Calculated properties

| Compound | Space group | Case | Functional | Remark | Result | expt. |
|---|---|---|---|---|---|---|
| cubic cadmium(II) telluride | - | +1% equibiaxial strain in (001) | PET-OMat-S (machine-learned potential) | - | mean lattice thermal conductivity at 300 K 5.770 W/(m K); lattice thermal conductivity across the c axis at 300 K 5.812 W/(m K); lattice thermal conductivity along the c axis at 300 K 5.685 W/(m K); mean lattice thermal conductivity at 300 K with a single isotope of each element 5.868 W/(m K) | unstrained CdTe (F-43m): thermal conductivity = 7.5 W/(m K) (300 K); unstrained CdTe (sphalerite, F-43m): thermal conductivity = 5.85 W/(m K) (300 K) |
| alpha-quartz silicon dioxide | - | +1.5% equibiaxial strain in (0001) | PET-MAD-S 1.6 (machine-learned potential) | - | mean lattice thermal conductivity at 300 K 4.756 W/(m K); lattice thermal conductivity across the c axis at 300 K 3.937 W/(m K); lattice thermal conductivity along the c axis at 300 K 6.396 W/(m K); mean lattice thermal conductivity at 300 K with a single isotope of each element 4.766 W/(m K) | unstrained SiO2 (quartz, P3121): thermal conductivity = 7.8 W/(m K) (polycrystalline average), thermal conductivity = 13 W/(m K) (single crystal, along c, 298 K); unstrained SiO2 (α-quartz, P3121): thermal conductivity = 7.5 W/(m K) (in the basal plane, 250 K) |
| LiNbO2 | P63/mmc | at 16 GPa | PET-MAD-S 1.6 (machine-learned potential) | - | mean lattice thermal conductivity at 300 K 31.39 W/(m K); lattice thermal conductivity across the c axis at 300 K 41.77 W/(m K); lattice thermal conductivity along the c axis at 300 K 10.64 W/(m K); mean lattice thermal conductivity at 300 K with a single isotope of each element 31.73 W/(m K) | - |
| AlBP2 | R3m, No. 160 | under uniaxial strain of +2% in the [11-20] direction | PET-OMat-S (machine-learned potential) | - | mean lattice thermal conductivity at 300 K 50.16 W/(m K); lattice thermal conductivity across the c axis at 300 K 46.94 W/(m K); lattice thermal conductivity along the c axis at 300 K 56.60 W/(m K); mean lattice thermal conductivity at 300 K with a single isotope of each element 50.70 W/(m K) | - |
| Al2SbP | P-4m2 | - | GGA-PBEsol | - | mean lattice thermal conductivity at 300 K 31.71 W/(m K); lattice thermal conductivity across the c axis at 300 K 35.45 W/(m K); mean lattice thermal conductivity at 300 K with a single isotope of each element 32.44 W/(m K) | - |
| delafossite copper(I) gallium oxide | - | -1% equibiaxial strain in (0001) | PET-OMAD-S (machine-learned potential) | - | mean lattice thermal conductivity at 300 K 18.14 W/(m K); lattice thermal conductivity across the c axis at 300 K 14.06 W/(m K); lattice thermal conductivity along the c axis at 300 K 26.29 W/(m K); mean lattice thermal conductivity at 300 K with a single isotope of each element 18.44 W/(m K) | - |
| cristobalite-like GeSe2 | I-42d | - | PET-MAD-S 1.6 (machine-learned potential) | - | mean lattice thermal conductivity at 300 K 4.283 W/(m K); lattice thermal conductivity across the c axis at 300 K 3.796 W/(m K); lattice thermal conductivity along the c axis at 300 K 5.256 W/(m K); mean lattice thermal conductivity at 300 K with a single isotope of each element 4.441 W/(m K) | - |
| zinc-blende ZnO | - | - | GGA-PBEsol | - | mean lattice thermal conductivity at 300 K 53.51 W/(m K); mean lattice thermal conductivity at 300 K with a single isotope of each element 60.03 W/(m K) | ZnO (wurtzite, P63mc): thermal conductivity = 0.54 W/(cm K) (approximate value) |
| YScInN3 (yttrium scandium indium nitride) | I4mm, No. 107 | - | PET-MAD-S 1.6 (machine-learned potential) | doubtful | mean lattice thermal conductivity at 300 K 6.820 W/(m K); lattice thermal conductivity across the c axis at 300 K 7.633 W/(m K); lattice thermal conductivity along the c axis at 300 K 5.194 W/(m K); mean lattice thermal conductivity at 300 K with a single isotope of each element 6.823 W/(m K) | - |
| 2H-ScCuO2 | P63/mmc | - | PET-MAD-S 1.6 (machine-learned potential) | - | mean lattice thermal conductivity at 300 K 24.61 W/(m K); lattice thermal conductivity across the c axis at 300 K 20.93 W/(m K); lattice thermal conductivity along the c axis at 300 K 31.96 W/(m K); mean lattice thermal conductivity at 300 K with a single isotope of each element 25.27 W/(m K) | - |
| GaAl3N4 (gallium aluminum nitride) | I-42m, No. 121 | - | PET-OMat-S (machine-learned potential) | - | mean lattice thermal conductivity at 300 K 87.34 W/(m K); lattice thermal conductivity across the c axis at 300 K 89.04 W/(m K); lattice thermal conductivity along the c axis at 300 K 83.95 W/(m K); mean lattice thermal conductivity at 300 K with a single isotope of each element 91.40 W/(m K) | - |
| cubic boron monophosphide | - | - | PET-OMat-S (machine-learned potential) | - | mean lattice thermal conductivity at 300 K 409.3 W/(m K); mean lattice thermal conductivity at 300 K with a single isotope of each element 456.7 W/(m K) | thermal conductivity = 500 W/(m K) (cubic, 298 K) |
| cubic BAs | F-43m | - | PET-MAD-S 1.6 (machine-learned potential) | - | mean lattice thermal conductivity at 300 K 1176 W/(m K); mean lattice thermal conductivity at 300 K with a single isotope of each element 1333 W/(m K) | thermal conductivity = 1000 W/(m K) (zincblende, single crystal, grown by CVT with NH4I) |
| zinc-blende AlAs | F-43m | - | PET-OMAD-S+D3(BJ) (machine-learned potential) | - | mean lattice thermal conductivity at 300 K 66.56 W/(m K); mean lattice thermal conductivity at 300 K with a single isotope of each element 66.56 W/(m K) | thermal conductivity = 91 W/(m K) (300 K, handbook value) |
| YNiSb | F-43m | at 3 GPa | PET-OMat-S (machine-learned potential) | - | mean lattice thermal conductivity at 300 K 9.724 W/(m K); mean lattice thermal conductivity at 300 K with a single isotope of each element 10.02 W/(m K) | YNiSb (F-43m) at ambient pressure: thermal conductivity = 2.3 W/(m K) (300 K, lattice part) |